DFT results

## Sm2TiO5 (Pnma)
r²SCAN results
molar heat capacity at constant volume at 50 K: 24.0 J/(mol K)
molar heat capacity at constant volume at 100 K: 65.6 J/(mol K)
molar heat capacity at constant volume at 200 K: 125.6 J/(mol K)
molar heat capacity at constant volume at 298 K: 156.0 J/(mol K)
molar heat capacity at constant volume at 600 K: 186.4 J/(mol K)
molar heat capacity at constant volume at 1000 K: 194.4 J/(mol K)

## NiCrV4O12 (P1)
r2SCAN+U results
phonon entropy at 50 K: 27 J/(mol K)
phonon entropy at 100 K: 90 J/(mol K)
phonon entropy at 200 K: 229 J/(mol K)
phonon entropy at 298 K: 346 J/(mol K)
phonon entropy at 600 K: 605 J/(mol K)
phonon entropy at 1000 K: 821 J/(mol K)

## Hf4TiMo (Amm2)
PBEsol+DMFT results
electronic specific heat coefficient: 17.700 mJ/(mol K²)

## Sc8AsTe4Se3 (R-3m)
r²SCAN results
energy above the convex hull: 47 meV atom⁻¹
E_coh: 4.78 eV/atom
N(EF): 0.48 per eV per atom
bare electronic specific heat coefficient γ: 18.2 mJ/(mol K²)
crystallographic density Dx: 5.36 g/cm3
formation energy with SOC: -1.543 eV/atom

## CdSeO4·H2O (P21/c)
r²SCAN results
molar heat capacity at constant volume at 50 K: 33.3 J/(mol K)
molar heat capacity at constant volume at 100 K: 69.3 J/(mol K)
molar heat capacity at constant volume at 200 K: 114.3 J/(mol K)
molar heat capacity at constant volume at 298 K: 142.2 J/(mol K)
molar heat capacity at constant volume at 600 K: 181.8 J/(mol K)
molar heat capacity at constant volume at 1000 K: 199.8 J/(mol K)

## AuCd (R-3m)
GGA-PBEsol results
frequency of the lowest Γ-point optical mode (negative values denote imaginary frequencies): 70.80 cm⁻¹
average linear CTE at 300 K: 21.85 ppm/K
linear thermal expansivity normal to the c-axis at 300 K: 28.19 ppm/K
αc at 300 K: 9.161 ppm/K
heat-capacity-weighted average of the mode Grüneisen parameters at 300 K: 3.407
Cp at 300 K: 52.74 J/(mol K)
lab value: AuCd (phase not stated): linear thermal expansion coefficient = 18.9 10⁻⁶/K (293 K)

## ScPt2Ga4 (R-3m)
PET-MAD corrected by r2SCAN, by thermodynamic integration results
m.p. calculated with a potential corrected by density functional theory: 1059 K
enthalpy of fusion from a DFT-corrected potential: 109.9 kJ/mol
ΔV_fus/V (interatomic potential with DFT correction): 5.1 %

## MnPt14Cu (P4/mmm)
r²SCAN results
energy above the convex hull: 17 meV atom⁻¹
E_coh: 5.58 eV/atom
N(EF): 1.19 per eV per atom
bare electronic specific heat coefficient γ: 45.0 mJ/(mol K²)
crystallographic density Dx: 19.73 g/cm3
formation energy with SOC: -0.157 eV/atom

## HfAuB (Cmcm)
r²SCAN results
energy above the convex hull: 77 meV atom⁻¹
E_coh: 6.08 eV/atom
N(EF): 0.22 per eV per atom
bare electronic specific heat coefficient γ: 1.56 mJ/(mol K²)
crystallographic density Dx: 15.25 g/cm3
formation energy with SOC: -0.771 eV/atom

## MnP-type NiSi
r²SCAN results
equilibrium volume at 300 K: 12.03 Å³/atom
density ρ at T = 300 K: 5.99 g/cm3
static bulk modulus: 178 GPa
volumetric elastic modulus at 0 K: 174 GPa
volumetric elastic modulus at 300 K: 172 GPa
Cp(300 K): 44.4 J/(mol K)
lab value: volume = 12.15 Å³/atom (diffraction), density = 5.92 g/cm³, bulk modulus = 165 GPa (powder, 300 K, synchrotron X-ray diffraction in a diamond anvil cell), heat capacity = 45.63 J/(mol K) (293 K)

## AuPd (I41/amd), fixed AuCu cell
PBEsol+DMFT results
electronic specific heat coefficient: 2.076 mJ/(mol K²)

## Sr5In (Cmmm)
r²SCAN results
energy above the convex hull: 93 meV atom⁻¹
E_coh: 2.03 eV/atom
N(EF): 0.49 per eV per atom
bare electronic specific heat coefficient γ: 6.96 mJ/(mol K²)
crystallographic density Dx: 3.38 g/cm3

## Ca2Pd4GeP3 (P-4m2)
r²SCAN results
energy above the convex hull: 96 meV atom⁻¹
E_coh: 4.26 eV/atom
N(EF): 0.50 per eV per atom
bare electronic specific heat coefficient γ: 11.7 mJ/(mol K²)
crystallographic density Dx: 6.37 g/cm3

## Ag2CdGeTe2Se2 (Fmm2)
r2SCAN+rVV10 results
molar heat capacity at constant volume at 50 K: 96.8 J/(mol K)
molar heat capacity at constant volume at 100 K: 153.6 J/(mol K)
molar heat capacity at constant volume at 200 K: 184.8 J/(mol K)
molar heat capacity at constant volume at 298 K: 192.8 J/(mol K)
molar heat capacity at constant volume at 600 K: 197.6 J/(mol K)
molar heat capacity at constant volume at 1000 K: 199.2 J/(mol K)

## zincblende ZnO, temperature: 300
self-consistent phonons (a learned potential corrected by r2SCAN, on DFT's structure as the potential relaxed it when warm) results
vibrational free energy at 300 K from SCPH with an r2SCAN-corrected potential: 26.6 meV atom⁻¹
vibrational entropy at 300 K from SCPH with an r2SCAN-corrected machine-learning potential: 44.2 J/(mol K)
temperature above which the structure is dynamically stable by SCPH with a machine-learning potential corrected to r2SCAN: 0.0 K
anharmonicity measure σ^A at 300 K without zero-point motion (SCPH, r2SCAN-corrected potential): 0.23
lab value: ZnO (wurtzite, P63mc): standard entropy = 43.9 J/(mol K)

## SrMg2In4 (I4/mmm)
r²SCAN results
energy above the convex hull: 62 meV atom⁻¹
E_coh: 2.41 eV/atom
N(EF): 0.41 per eV per atom
bare electronic specific heat coefficient γ: 6.79 mJ/(mol K²)
crystallographic density Dx: 5.44 g/cm3